Calculated properties

AuSr<sub>2</sub>Sb (Fm-3m, no. 225); PET-OMAD-S (machine-learned potential); VRH shear modulus G 24.11 GPa; Hill-averaged Young's modulus 60.63 GPa; c<sub>11</sub> 85.12 GPa; c<sub>12</sub> 19.97 GPa; c<sub>44</sub> 19.68 GPa; ν<sub>H</sub> 0.258
InSmBa<sub>2</sub>Se<sub>5</sub> (Cmc2<sub>1</sub>, no. 36); r²SCAN; cell length a 4.323 angstrom; length of lattice vector b 19.123 angstrom; lattice constant c 13.450 angstrom; vs experiment: a = 4.287, b = 18.805, c = 13.25 Å (153 K, diffraction, on the paper's own axes)
TaTiN (P31m); HSE; near-Fermi-level density of states (DOS, window half-width ≈ 0.2 eV) 0.241 states/eV per atom
R-3c LaCuO<sub>3</sub>(11-20)/F-43m ZnS(110) interface; r²SCAN+rVV10; d<sub>min</sub> (film–substrate) 1.94 angstrom; interface dipole potential step ΔV -0.26 eV
Ni4PtCu4 (I4/mmm); r²SCAN (remark: metallic, and in good metals electrons carry most of the heat); B/G ratio 2.58; longitudinal sound velocity 5.09 km s⁻¹; speed of sound (transverse waves) 2.57 km s⁻¹; mean sound velocity v<sub>m</sub> 2.88 km s⁻¹; T<sub>Debye</sub> 381 K; minimum lattice thermal conductivity 1.1 W/mK
YBr<sub>3</sub> (R-3, no. 148), electrons; r²SCAN + spin-orbit coupling; absolute Seebeck coefficient S(T = 300 K) at doping level N = 1e+18 cm⁻³ -732 μV K⁻¹; absolute Seebeck coefficient S(T = 300 K) at doping level N = 1e+19 cm⁻³ -533 μV K⁻¹; absolute Seebeck coefficient S(T = 300 K) at doping level N = 1e+20 cm⁻³ -335 μV K⁻¹; absolute Seebeck coefficient S(T = 300 K) at doping level N = 1e+21 cm⁻³ -141 μV K⁻¹
BeSe (P4/nmm, no. 129), +1% uniaxial strain along [100]; LDA; min. optical phonon freq. at Γ (imag. as negative) 130.3 cm^-1
(331)-oriented BiAuCaSr surface (F-43m, no. 216), half a plane of Au termination above Ca, from the bulk band edges; r²SCAN+rVV10; surface ionization energy 3.36 eV